Simulation summary

DFT (r2SCAN) predicts that CsRb$_{2}$AgF$_{4}$ [Cmcm] has an atomic volume of 22.6 Å3/atom. DFT (LDA) gives Ag$_{2}$GeTe$_{2}$S [Cmc2$_{1}$] an atomic volume of 26.5 Å3/atom. r²SCAN+SOC gives CaIrAl3 [I4mm] an atomic volume of 19.5 Å3/atom. DFT (r2SCAN) gives PdPb$_{2}$ [I4/mcm] (non-spin-polarized) an atomic volume of 23.6 Å3/atom. In experiments on PdPb2 (I4/mcm), the volume is 22.95 Å³/atom (diffraction). DFT (LDA) predicts that ZrNbSiC [P6$_{3}$mc] has an atomic volume of 14.3 Å3/atom. AM05 gives elemental rhodium [R$\bar{3}$m] an atomic volume of 13.6 Å3/atom. In experiments on Rh (Fm-3m), the volume is 13.75 Å³/atom (diffraction). DFT (r2SCAN) gives Ni5AuSn6 [R-3] (at 12 GPa) an atomic volume of 16.5 Å3/atom. DFT (PBEsol) gives Co$_{2}$ZrGe$_{2}$ [I4/mmm] an atomic volume of 14.2 Å3/atom. DFT (r2SCAN) predicts that actinium phosphide [Fm$\bar{3}$m] has an atomic volume of 31.5 Å3/atom. r²SCAN+rVV10 predicts that Ba2CdAsP [Cmc21] has an atomic volume of 31.3 Å3/atom. DFT (r2SCAN) predicts that Ta$_{3}$Nb$_{6}$Pt [P2$_{1}$/m] has an atomic volume of 17.7 Å3/atom. r²SCAN+rVV10 gives C$_{6}$H$_{16}$AuBF$_{4}$N$_{4}$ [C2/c] an atomic volume of 8.7 Å3/atom. Measurements on it find a volume of 9.34 Å³/atom (90 K, diffraction). DFT (PBEsol) predicts that RuFeCoGa [P-42m] has an atomic volume of 12.2 Å3/atom. r²SCAN+rVV10 predicts that Zn$_{2}$GeTe$_{4}$ [I$\bar{4}$] has an atomic volume of 29.6 Å3/atom. DFT (r2SCAN) gives Mg$_{2}$Pd$_{3}$O$_{8}$ [C2/m] an atomic volume of 11.3 Å3/atom. rVV10 gives C$_{7}$H$_{8}$N$_{4}$S [P2$_{1}$] an atomic volume of 10.0 Å3/atom. In experiments on it, the volume is 10.49 Å³/atom (296 K, diffraction). r²SCAN+rVV10 gives Ag$_{2}$WSe$_{4}$ [I$\bar{4}$2m] an atomic volume of 26.7 Å3/atom. DFT (r2SCAN) predicts that Co$_{3}$RuAl$_{4}$ [Im$\bar{3}$m] has an atomic volume of 11.8 Å3/atom. SevenNet-l3i5 (machine-learned potential) gives Rh2CoAl3 [Cmmm] an atomic volume of 13.0 Å3/atom. optB88-vdW predicts that Sb2O3 [Cmcm] (remark: doubtful: it relaxed to a cell whose proportions differ from the given one's by over 8%) has an atomic volume of 17.7 Å3/atom. In the lab, Sb2O3 (Fd-3m) shows a volume of 17.17 Å³/atom (diffraction). DFT (r2SCAN) gives TlInSeCl6 [I-4] (-1.6% uniaxial strain along [001]) an atomic volume of 26.9 Å3/atom. AM05 gives Sc$_{3}$As$_{2}$Se [Immm] an atomic volume of 20.0 Å3/atom. PBE0 predicts that In$_{3}$GaS$_{6}$ [R3] has an atomic volume of 21.0 Å3/atom. r²SCAN+rVV10 gives La$_{2}$Br$_{5}$Cl [Pm] an atomic volume of 30.1 Å3/atom.